Simulation summary

At the r²SCAN level, Mn$_3$WN$_4$ (I-42m) shows a volume of 12.5 Å³/atom.

At the HSE06 level, the (11-20) facet of KZnAs (P6$_3$/mmc) (KZnAs-terminated, with KZnAs beneath, from the bulk band edges) shows a surface electron affinity of 2.74 eV.

At the r²SCAN level, Y$_8$C$_3$O$_2$ (C2/m) shows an Im ε$_{inter}$ at ħω = 3 eV of 6.3 and an Im ε$_{inter}$ at ħω = 5 eV of 4.2.

According to r²SCANh, perovskite LaWN$_3$ has an electronic dielectric constant of 10.36, a lowest zone-center optical phonon frequency of 86 1/cm and a top of the phonon spectrum at Γ with the LO–TO correction applied of 1005 1/cm.

According to r²SCAN, Sr$_2$In$_3$Sn (Cm) has a 5p orbital population per Sn atom (occupied states) of 3.2 and a band center ε_5p − E$_F$ of occupied Sn states of -2.49 eV.

At the r²SCAN+rVV10 level, C$_8$H$_{14}$AgNO$_5$S (P-1) shows a 4d orbital population per Ag atom (occupied states) of 9.9, a centroid of the occupied Ag 4d PDOS (E$_{VBM}$ = 0) of -2.07 eV, a 2p orbital population per C atom (occupied states) of 2.9, a centroid of the occupied C 2p PDOS (E$_{VBM}$ = 0) of -5.12 eV, a 2p orbital population per O atom (occupied states) of 4.9 and a centroid of the occupied O 2p PDOS (E$_{VBM}$ = 0) of -4.50 eV.

At the r²SCAN+rVV10 level, In$_4$SnSe$_7$ (Pmn2$_1$) shows a hole effective mass along [001] of 1.3 m0, a hole effective mass along the a axis of 1.4 m0 and a hole eff. mass (b direction) of 16 m0.

According to r²SCAN+rVV10, C10H6Cl6CuN2 (C2/c) has a ΔE$_{hull}$ of 234 meV/atom, a cohesion energy of 4.67 eV per atom and a theoretical density of 2.01 g cm⁻³.

According to r²SCAN, the (110) facet of Co$_3$Ni (I4/mmm) has a surface energy γ of 2.67 J m⁻².

According to r²SCAN+U, Cr$_2$NbV$_3$(PO$_4$)$_6$ (P1) has a C$_{24}$ of 10.2 GPa, a C$_{25}$ of -7.4 GPa, a C$_{26}$ of 11.0 GPa, a C$_{34}$ of 5.9 GPa, a C$_{35}$ of -13.6 GPa and a C$_{36}$ of 5.2 GPa.

At the r²SCAN level, gamma-TeO$_2$ (P2$_1$2$_1$2$_1$) (at 300 kelvin) shows a Λ$_{median}$ of heat-carrying phonons of 23 nm, a median heat-carrier speed of 2.1 km/s and a median τ of heat-carrying phonons of 11 ps.

According to r²SCAN+rVV10, α-SeO$_2$ (100) on top of monoclinic Ta$_2$O$_5$ (100) has an interface separation energy of 0.50 J m⁻², a minimum distance across the interface d$_{min}$ of 2.22 Å and a dipole-induced potential shift at the interface of -0.74 eV.

At the r²SCAN level, SrAu$_6$Ge (R-3m) shows a reflectivity at 450 nm of 59 %, a reflectivity at 550 nm of 61 %, a reflectivity at 633 nm of 64 % and a reflectivity at 650 nm of 64 %.

According to MS-PBEl, wurtzite InSb (+2.4% [0001] uniaxial strain) has a volume of 36.1 Å³/atom. In experiments on unstrained InSb (F-43m), the volume is 33.98 Å³/atom (diffraction).

At the r²SCAN+rVV10 and r²SCAN level, Cs$_2$LiNbS$_4$ (P-1) shows a ν of the strongest IR band of 360 1/cm, a maximum IR mode intensity of 570 km/mol, a combined IR intensity of all vibrational modes of 2161 km/mol and a highest polar longitudinal optical phonon frequency of 486 1/cm.

According to HSE06, a Zn$_{\mathrm{Cu}}$ center in Cu$_2$MgSiSe$_2$S$_2$ (Fmm2) has a (+/-) CTL above the VBM of 2.24 eV and a (+/-) CTL below the CBM of 0.17 eV.

According to r²SCAN, CaCu(CO$_3$)$_2$ (P-1) has a C$_{45}$ of 2.3 GPa, a C$_{46}$ of -5.0 GPa and a C$_{56}$ of -25.5 GPa.

At the r²SCAN level, Sc$_3$NbSn$_2$C$_2$ (P3m1) shows a bulk modulus K of 115 GPa.

At the r²SCAN level, Ag$_3$CrO$_6$ (Cmc2$_1$) shows a zz component of the Cr electric-field-gradient tensor in its principal axis system of 0.52 ×10²¹ V/m², a Cr-site field-gradient asymmetry parameter of 0.89, an abs(C$_Q$) for Cr of 1.88 MHz and a highest NQR transition frequency for Cr of 1.05 MHz.

At the r²SCAN+U level, SrCaMnGaO$_5$ (C2) shows a Sr-projected mean phonon frequency of 147 1/cm, a Ca-projected mean phonon frequency of 215 1/cm, a Mn-projected mean phonon frequency of 280 1/cm, a Ga-projected mean phonon frequency of 250 1/cm and an O-projected mean phonon frequency of 405 1/cm.

According to r²SCAN, VIr$_3$In$_2$ (P4/mmm) has a N(E$_F$) with SOC of 0.57 per eV per atom.

According to r²SCAN+U, Fe$_{12}$O$_{13}$ (P1) has a highest lattice vibrational frequency of 576 1/cm, a highest LO phonon frequency at Γ of 564 1/cm, a ⟨ω$_{ph}$⟩ of 300 1/cm, a θ$_D$ (from mean phonon frequency) of 576 K, a widest phononic band gap of 0 1/cm and a zero-point energy (ZPE) of 55.8 meV/atom.

At the r²SCAN level, Ir-193 Moessbauer spectrometry of SrIrIn$_3$Ga (Pmma) shows an Ir isomer shift δ (vs. Ir metal) of -0.32 mm/s.

At the rSCAN level, PbScAuSe$_3$ (P2$_1$/m) shows a calculated bandgap of 0.42 eV.

According to HSE06, an Al$_{\mathrm{Mg}}$ center in MgCd$_4$Se$_5$ (I-4) has a (+/0) CTL above the VBM of 1.92 eV and a (+/0) CTL below the CBM of 0.02 eV.

At the r²SCAN level, GeS$_2$ (Pa-3) shows a density of electronic states g(E) within roughly 0.4 eV on either side of the Fermi level of 0.314 states/eV per atom.

According to r²SCAN, Zr6IrSe2 (P-62m) has a plasma frequency ω$_p$ of 3.23 eV, a r.m.s. Fermi speed of 3.90 ×10⁵ m/s, a ρ$_{0λ}$ product of 19.4 ×10⁻¹⁶ Ω m², a minimum plasma frequency of 1.91 eV, a maximum plasma frequency of 4.90 eV and a product of bulk resistivity and mean free path (ρ$_{0λ}$) along the optimal axis of 8.64 ×10⁻¹⁶ Ω m².

At the r²SCAN+rVV10 with HSE06 band edges level, a Li$_{\mathrm{Mg}}$ center in MgCdTe$_2$ (Pmn2$_1$) (remark: further charges may be stable) shows a number of unpaired electrons (q = 0) of 1 and a number of unpaired electrons (q = -1) of 0.00.

According to r²SCAN, InGa$_3$Te$_3$S (P3m1) has a calculated widest band gap in the vicinity of the Fermi level of 0.889 eV and a calculated E$_{gap}$ (HOMO-LUMO) of 0.889 eV.

At the GGA-PBEsol level, BeGaAlSe4 (I-4) (-0.8% biaxial strain in the (001) plane) shows an elastic strain energy of 0.680 meV/atom and a mean in-plane normal stress in the tension-positive convention of -0.629 GPa.

According to r²SCAN with spin–orbit coupling, NiRhPt$_2$ (Cmmm) has a Pt orbital magnetic moment (spin quantization axis along a) of 0.049 μB.

At the r²SCAN level, PdAuSn4 (P4/mmm) shows a bulk modulus K of 80 GPa.